Calculated properties

Calculations on p-type carriers in hexagonal CdCsBr₃ with HSE06 with spin–orbit coupling yield a (PF/τ)_max (300 K) of 14 ×10¹⁰ W/(m K² s), a (PF/τ)_max (600 K) of 25 ×10¹⁰ W/(m K² s) and a (PF/τ)_max (900 K) of 30 ×10¹⁰ W/(m K² s).

Calculations on F-43m AlAs(110) on P42/mnm GeO2(110) with r²SCAN+rVV10 yield a work of separation of 0.85 J/m2, a shortest distance across the interface of 1.82 Å and an interface dipole Δ of -1.55 eV.

Calculations on O_Bi in Bi₄Mg₅Ba [P3̄m1, #164] (site 2d at 1/3 2/3 0.4, in the growth that favours it most) with r²SCAN+rVV10 with HSE06 band edges yield an E_f(q = +1, E_F = E_VBM) of 1.92 eV, an E_f(q = 0, E_F = E_VBM) of 2.40 eV and an E_f(q = -1, E_F = E_VBM) of 2.99 eV.

With r²SCANh, we obtain for Ca3In2Ge3O12 [Ia-3d] an ε_inf of 3.36, a min. optical phonon freq. (Γ point) of 88 1/cm and a maximum phonon frequency ω_max at Γ (with NAC) of 826 1/cm.

Calculations on Cu₂AgPS₄ [I4̄2m, #121] (at 300 K) with DFT-r2SCAN yield a lattice thermal conductivity of 1.1 W m-1 K-1, a lattice contribution to thermal conductivity in the isotopically pure limit of 1.1 W m-1 K-1, a κ_L at 100 nm grain size of 0.88 W m-1 K-1, a lattice component of thermal diffusivity of 0.54 mm²/s, a C_V of 2.00 MJ/(m³ K) and an anharmonic linewidth/frequency (heat-capacity-weighted, %) of 5.5.

With r²SCAN+rVV10, we obtain for gallium phosphide (110) [F4̄3m]/carbon(110) [Fd3̄m], fit 3 a shortest distance across the interface of 1.84 Å.

With DFT-r2SCAN, we obtain for AuNi₄Dy [F4̄3m, #216] an imaginary part of the dielectric constant due to interband transitions at 0.5 eV of 63, an imaginary part of the dielectric constant due to interband transitions at 0.75 eV of 47, an imaginary part of the dielectric constant due to interband transitions at 1 eV of 51, an imaginary part of the dielectric constant due to interband transitions at 1.25 eV of 41, an imaginary part of the dielectric constant due to interband transitions at 1.5 eV of 39 and an imaginary part of the dielectric constant due to interband transitions at 2 eV of 24.

With DFT-r2SCAN, we obtain for Ga₂Ag₅Ca₂ [P4/mmm, #123] an imaginary part of the dielectric constant due to interband transitions at 0.5 eV of 76, an imaginary part of the dielectric constant due to interband transitions at 0.75 eV of 43, an imaginary part of the dielectric constant due to interband transitions at 1 eV of 30, an imaginary part of the dielectric constant due to interband transitions at 1.25 eV of 19, an imaginary part of the dielectric constant due to interband transitions at 1.5 eV of 20 and an imaginary part of the dielectric constant due to interband transitions at 2 eV of 11.

Calculations on C₁₂H₁₂N₄O₂S [P1̄, #2] with r²SCAN+rVV10 shifted to the HSE06 gap yield a n(589 nm) at 50° from the a axis of 1.56, a refractive index at 589 nm at 22° to the c axis of 2.23 and a n(589 nm) at 42° from the a axis of 2.32.

Calculations on CdI2-type HfS₂ with r²SCAN+D3(BJ) (remark: without LO-TO splitting) yield a highest-frequency Γ mode without LO–TO splitting of 339 1/cm. When it is measured, the highest zone-centre phonon is 338 cm⁻¹ (Raman at room temperature).

With DFT-PBEsol, we obtain for LiHfCu4 [F-43m] a lowest zone-centre optic mode frequency (negative when imaginary) of 109.6 1/cm.

With DFT-r2SCAN, we obtain for Al₉Co₃Y₂ [Cmcm, #63] a volume of 16 Å3/atom. When it is measured, the volume is 15.83 Å³/atom (diffraction).